Values from experiment

| formula | cell volume, experimental |
|---|---|
| KFe11O17 (KFe11O17 type, P63/mmc, 58 atoms per cell) | 721.9 Å³, or 12.45 Å³ per atom |
| LiTl (β-brass type, Pm-3m, 2 atoms per cell, measured at 300 K, corrected to 10 K for thermal expansion) | 39.65 Å³, or 19.83 Å³ per atom |
| CuFe2O4 (cubic spinel, Fd-3m, Z = 8) | 586.4 Å³, or 10.47 Å³ per atom |
| ZnS (α, P63mc, 4 atoms per cell, 300 K) | 78.7 Å³, or 19.67 Å³ per atom |
| Pt (Fm-3m, 4 atoms per cell, diffraction) | 60.38 Å³, or 15.09 Å³ per atom |
| MgAl2O4 (spinel, Fd-3m, Z = 8, single crystal, 298 K, synthetic, flux grown) | 527.6 Å³, or 9.42 Å³ per atom |
| ThO (rock-salt, Fm-3m, Z = 4, powder, metastable, poorly crystallised, in mixture with ThO2, X-ray diffraction) | 149 Å³, or 18.63 Å³ per atom |
| CaMnSiHO5 (P212121, Z = 4, 300 K, diffraction) | 367.5 Å³, or 10.21 Å³ per atom |